Calculated properties

Compound, Space group, Theory, Result, lab value
Ca2MgIr2Sn3, Cm, r²SCAN, energy above the convex hull 0.0 meV/atom; E_coh 4.35 eV/atom; D(E_F) 0.42 per eV per atom; γ_bare 7.92 mJ/(mol K²); density ρ 7.89 g/cc; SOC-corrected formation energy -0.601 eV/atom, -
tetragonal Mo2Pt9Cu, "P4/mmm, #123", r²SCAN, energy above the convex hull 65 meV/atom; E_coh 5.74 eV/atom; D(E_F) 0.61 per eV per atom; γ_bare 17.4 mJ/(mol K²); density ρ 18.53 g/cc; SOC-corrected formation energy -0.206 eV/atom, -
monoclinic Pd8In2Sb, "C2/m, #12", r²SCAN, energy above the convex hull 58 meV/atom; E_coh 4.10 eV/atom; D(E_F) 0.42 per eV per atom; γ_bare 10.8 mJ/(mol K²); density ρ 11.1 g/cc; SOC-corrected formation energy -0.446 eV/atom, -
tetragonal VCrCo2, "P4/mmm, #123", r²SCAN, energy above the convex hull 52 meV/atom; E_coh 4.43 eV/atom; D(E_F) 0.66 per eV per atom; γ_bare 6.24 mJ/(mol K²); density ρ 7.76 g/cc, -
Sc2AgZn6, P6/mmm, r²SCAN, energy above the convex hull 64 meV/atom; E_coh 2.45 eV/atom; D(E_F) 0.50 per eV per atom; γ_bare 10.53 mJ/(mol K²); density ρ 6.59 g/cc, -
monoclinic V2FeGe, "P21/m, #11", r²SCAN, energy above the convex hull 69 meV/atom; E_coh 4.72 eV/atom; D(E_F) 0.51 per eV per atom; γ_bare 4.80 mJ/(mol K²); density ρ 7.37 g/cc, -
tetragonal LiCaAlSi2, "I-4m2, #119", r²SCAN, energy above the convex hull 0.0 meV/atom; E_coh 3.72 eV/atom; D(E_F) 0.23 per eV per atom; γ_bare 2.70 mJ/(mol K²); density ρ 2.33 g/cc, -
monoclinic V3(P2O7)2, "P21/c, #14", r2SCAN+U, energy above the convex hull 27 meV/atom; D(E_F) 0.48 per eV per atom; γ_bare 23.9 mJ/(mol K²); density ρ 3.35 g/cc, -
tetragonal Heusler Rh2MnSb, -, r²SCAN, energy above the convex hull 29 meV/atom; E_coh 4.66 eV/atom; D(E_F) 0.32 per eV per atom; γ_bare 3.04 mJ/(mol K²); density ρ 10.38 g/cc; SOC-corrected formation energy -0.492 eV/atom, -
tetragonal Ca2LaAlN, "P4/mmm, #123", r²SCAN, energy above the convex hull 19 meV/atom; E_coh 4.03 eV/atom; D(E_F) 0.70 per eV per atom; γ_bare 8.20 mJ/(mol K²); density ρ 3.53 g/cc, -
triclinic Pd5Pt2Au2, "P-1, #2", r²SCAN, energy above the convex hull 51 meV/atom; E_coh 4.32 eV/atom; D(E_F) 1.23 per eV per atom; γ_bare 26.19 mJ/(mol K²); density ρ 15.6 g/cc; SOC-corrected formation energy -0.030 eV/atom, -
monoclinic Rh4Sn3Te, "Pm, #6", r²SCAN, energy above the convex hull 0.0 meV/atom; E_coh 4.73 eV/atom; D(E_F) 0.22 per eV per atom; γ_bare 4.16 mJ/(mol K²); density ρ 9.96 g/cc; SOC-corrected formation energy -0.492 eV/atom, -
hexagonal YAgZn4, "P6/mmm, #191", r²SCAN, energy above the convex hull 46 meV/atom; E_coh 2.42 eV/atom; D(E_F) 0.42 per eV per atom; γ_bare 5.94 mJ/(mol K²); density ρ 7.23 g/cc, -
rhombohedral Au2InBi, "R-3m, #166", r²SCAN, energy above the convex hull 70 meV/atom; E_coh 2.97 eV/atom; D(E_F) 0.43 per eV per atom; γ_bare 4.08 mJ/(mol K²); density ρ 12.42 g/cc; SOC-corrected formation energy -0.061 eV/atom, -
tetragonal Ti2Co2Ir2GaAl, "P-4m2, #115", r²SCAN, energy above the convex hull 0.0 meV/atom; E_coh 5.75 eV/atom; D(E_F) 0.29 per eV per atom; γ_bare 5.52 mJ/(mol K²); density ρ 10.7 g/cc; SOC-corrected formation energy -0.806 eV/atom, -
tetragonal RuPdPt14, "P4/mmm, #123", r²SCAN, energy above the convex hull 4 meV/atom; E_coh 5.63 eV/atom; D(E_F) 1.55 per eV per atom; γ_bare 58.6 mJ/(mol K²); density ρ 20.08 g/cc; SOC-corrected formation energy -0.008 eV/atom, -
orthorhombic BaCa4Pd2, "Ima2, #46", r²SCAN, energy above the convex hull 83 meV/atom; E_coh 3.04 eV/atom; D(E_F) 0.66 per eV per atom; γ_bare 10.85 mJ/(mol K²); density ρ 3.52 g/cc, -
Fr2KCdF6, Fm-3m, r²SCAN, energy above the convex hull 0.0 meV/atom; D(E_F) 0.78 per eV per atom; γ_bare 18.4 mJ/(mol K²); density ρ 5.74 g/cc; SOC-corrected formation energy -2.537 eV/atom, -
trigonal Sr3Ni2Cu2P4, "P-3m1, #164", r²SCAN, energy above the convex hull 59 meV/atom; E_coh 4.13 eV/atom; D(E_F) 0.33 per eV per atom; γ_bare 8.5 mJ/(mol K²); density ρ 4.97 g/cc, -
orthorhombic Pt13Cu3, "Amm2, #38", r²SCAN, energy above the convex hull 34 meV/atom; E_coh 5.42 eV/atom; D(E_F) 1.25 per eV per atom; γ_bare 47.2 mJ/(mol K²); density ρ 19.28 g/cc; SOC-corrected formation energy -0.071 eV/atom, -
hexagonal SrFeAl9, "P63/mmc, #194", r²SCAN, energy above the convex hull 10 meV/atom; E_coh 3.72 eV/atom; D(E_F) 0.27 per eV per atom; γ_bare 7.2 mJ/(mol K²); density ρ 3.26 g/cc, -
monoclinic Ta2PdSe6, "C2/m, #12", r2SCAN+rVV10, energy above the convex hull 0.0 meV/atom; E_coh 4.93 eV/atom; D(E_F) 0.14 per eV per atom; γ_bare 2.97 mJ/(mol K²); density ρ 7.79 g/cc; SOC-corrected formation energy -0.781 eV/atom, "Sommerfeld coefficient 6.399 mJ/(mol K²) (by relaxation calorimetry, on a polycrystal)"
rhombohedral Rb4CaCe3S8, "R-3m, #166", r2SCAN+rVV10, energy above the convex hull 0.0 meV/atom; E_coh 4.77 eV/atom; D(E_F) 0.88 per eV per atom; γ_bare 33.4 mJ/(mol K²); density ρ 3.83 g/cc, -
Ca2Au5Si3, Cmc21, r²SCAN, energy above the convex hull 77 meV/atom; E_coh 3.99 eV/atom; D(E_F) 0.33 per eV per atom; γ_bare 7.8 mJ/(mol K²); density ρ 9.97 g/cc; SOC-corrected formation energy -0.479 eV/atom, -